DFT results

B2 MgAg (space group Pm-3m), +0.8% biaxial strain in the (110) plane by PBEsol => volume 17.9 Å³/atom; vs expt.: unstrained MgAg (Pm-3m): volume = 18.16 Å³/atom (diffraction)